compound	symmetry	case	method	remark	result	measured
Cs2RbScF6	Fm-3m	-	hybrid DFT (HSE06)	-	calculated energy band gap 8.82 eV	-
chromium neptunium selenide (CrNpSe₄)	P2/m, #10	-	hybrid DFT (HSE06)	-	calculated smallest valence-to-conduction band separation at the same k-point 1.09 eV	-
intermetallic Hf₂Co₇	Fmmm, #69	-	DFT (r2SCAN)	-	ρ 11 g cm⁻³	-
NiS₃O₉	Cc, #9	-	r2SCAN+U	-	principal component of the electric field gradient at the nickel site 5.93 ×10²¹ V/m²; η of the EFG at Ni 0.15; absolute value of eQV_zz/h at the nickel nucleus 23.2 MHz; frequency of the uppermost Ni NQR line 11.7 MHz	-
hafnium tin platinum telluride (HfSnPtTe₆)	P3m1, #156	-	SCAN+rVV10	-	mean density of states in a window of roughly ±0.2 eV centred on EF 0.305 states/eV per atom	-
MnAl₃₀SiO₄₈	P1, #1	-	DFT (r2SCAN)	the magnetic order is undecided	net magnetization 0.06 Bohr magnetons per atom	-
gadolinium ruthenium phosphide (GdRu₂P₂)	I4/mmm, #139	-	DFT (r2SCAN)	-	mean imaginary part of the interband dielectric function from 800 to 2500 nm 25	-
ordered MgSe₀.₇₅S₀.₂₅	Pmn2₁, #31	-	GW (G0W0 from r2SCAN)	-	calculated smallest valence-to-conduction band separation at the same k-point 4.85 eV; quasi-particle pole strength at the valence band top 0.79; quasiparticle weight at the conduction band minimum 0.83; calculated band gap with SOC 4.76 eV; calculated Eg^dir (with SOC) 4.76 eV	-
intermetallic Ca₂PdAuAl₄	Amm2, #38	-	DFT (r2SCAN)	-	cell volume per atom 20.1 Å³/atom	-
ZnBeGe₂N₄	Pc, #7	-	DFT (r2SCAN)	-	ρ 5.59 g cm⁻³; formation energy with respect to competing phases 23 meV/atom; crystal binding energy relative to isolated atoms 4.55 eV per atom	-
ordered Bi₂Te₂.₅S₀.₅	Cm, #8	-	HSE06 + SOC	-	S (undoped, third-best conducting axis, 300 K) 92 uV/K; S (undoped, third-best conducting axis, 600 K) 207 uV/K; S (undoped, third-best conducting axis, 900 K) 201 uV/K	-
intermetallic V₃Cr₂Al₂	R3̄m, #166	-	DFT (r2SCAN)	-	net magnetization 0.18 Bohr magnetons per atom	-
C₄H₁₁B₁₀ClNO₃Re	P1, #1	-	r2SCAN+rVV10	-	convex hull distance ΔE_hull 498 meV/atom; crystal binding energy relative to isolated atoms 4.84 eV per atom; ρ 2.27 g cm⁻³; DFT+SOC formation energy -0.245 eV per atom	-
strontium gallium tantalate	I4/m, #87	antisite tantalum on the gallium sublattice	r2SCAN with HSE06 band edges	further charges may be stable	trap level Et − Ev (+2/+1) 4.60 eV; trap depth Ec − Et (+2/+1) 1.06 eV; trap level Et − Ev (+1/0) 4.74 eV; trap depth Ec − Et (+1/0) 0.92 eV; trap level Et − Ev (0/-1) 4.91 eV; trap depth Ec − Et (0/-1) 0.75 eV	-
AlGa₃PAsSb₂	Pm, #6	-	HSE03	-	mh* (harmonic average over directions) 0.134 m₀; enthalpy of mixing ΔH_mix from the Amm2 end members Ga₄PAsSb₂ and Al₄PAsSb₂ 2.013 meV/atom	-
Mn2Co4Zn3	P-3m1	-	DFT (r2SCAN)	-	density of states at the Fermi level 0.83 per eV per atom	-
copper(II) hydrogen selenite	P2₁/c, #14	-	DFT (r2SCAN)	-	bulk modulus K 34 GPa	-
CHI₃	P6₃, #173	P = 3 GPa	HSE06+BSE	-	binding energy of the first direct exciton 0.538 eV	-
strontium vanadium fluoride (SrVF₅)	C2/c, #15	-	hybrid DFT (HSE06)	-	calculated smallest valence-to-conduction band separation at the same k-point 3.67 eV	-
intermetallic Nb₄Ru₅In	P4/mmm, #123	-	DFT (r2SCAN)	-	volume-normalized absorption cross section of a small nanosphere in water (400–700 nm) 7.3 μm²/μm³; volume-normalized absorption cross section of a small nanosphere in water (700–1350 nm) 4.5 μm²/μm³	-
lithium titanium nitride (Li₂TiN₂)	P3̄m1, #164	neutral hydrogen at an interstitial site, supercell of 45 atoms	TPSSh	doubtful: the moment doesn't fit the electron count, so bands are partly filled on this k-mesh	calculated largest gap near EF 0.219 eV; calculated energy gap between occupied and unoccupied states 0.000 eV; total magnetization of the cell 0.750 Bohr magnetons; maximum local spin moment 0.174 Bohr magnetons	-
sodium zirconium bismuth telluride (NaZr₂BiTe₂)	R3̄m, #166	P = 4.5 GPa	DFT (r2SCAN)	-	ΔV/V -7.519 %	-
ordered AlCl₀.₅Br₂.₅	Pm, #6	-	r2SCANh	-	calculated energy band gap 5.13 eV	-
α-quartz silica	P3₂21, #154	-2% (0001) biaxial strain	DFT (r2SCAN)	without LO-TO splitting	ω_max(Γ) 1160 cm^-1	unstrained SiO2 (P3221): highest zone-centre phonon = 1157 cm⁻¹ (1.5 K, infrared reflectivity fit)
ordered CaIn₀.₅Ga₀.₅	P4/mmm, #123	-	DFT (r2SCAN)	-	mean imaginary part of the interband dielectric function from 800 to 2500 nm 13	-
Cu₂VO₄(OH)	P2₁2₁2₁, #19	-	DFT (r2SCAN)	-	net magnetization 0.00 Bohr magnetons per atom	-
magnesium molybdenum oxide (Mg₃MoO₆)	R3̄, #148	temperature: 300	DFT (r2SCAN)	-	lattice thermal conductivity along the c axis at 300 K (BTE, r2SCAN) 3.06 W/m-K	-
MgZnHgO3	P2/m	-	DFT (r2SCAN)	without LO-TO splitting	ω_max(Γ) 690 cm^-1	-
europium copper phosphide (Eu₂Cu₆P₅)	I4/mmm, #139	-	DFT (r2SCAN)	-	mean phonon frequency ⟨ω⟩ for Eu atoms 105 cm^-1; mean phonon frequency ⟨ω⟩ for Cu atoms 120 cm^-1; mean phonon frequency ⟨ω⟩ for P atoms 267 cm^-1	-
hafnium copper nitride (Hf₄CuN₂)	Cmcm, #63	-	Boltzmann equation in the hybrid HSE06	-	off-diagonal share of the lattice thermal conductivity at 300 K in an HSE06 BTE calculation 0.73 %; mode-averaged relative phonon linewidth ⟨Γ/ω⟩ (HSE06 + BTE, 300 K) 0.27 %	-
ordered Ge₀.₃₇₅Si₀.₆₂₅	R3m, #160	lattice fixed to that of Sn₃Si₅	MACE-MPA-0 (machine-learned potential)	-	lowest zone-center optical phonon frequency (negative if imaginary) 61.19 cm^-1	-
manganese palladium germanide (MnPdGe)	P6̄2m, #189	(112̄1) surface, slab: large	learned potential, on a structure that it relaxed and DFT didn't	-	O adsorption energy from a machine-learned potential (geometry optimized with that potential, not DFT) -0.15 eV	-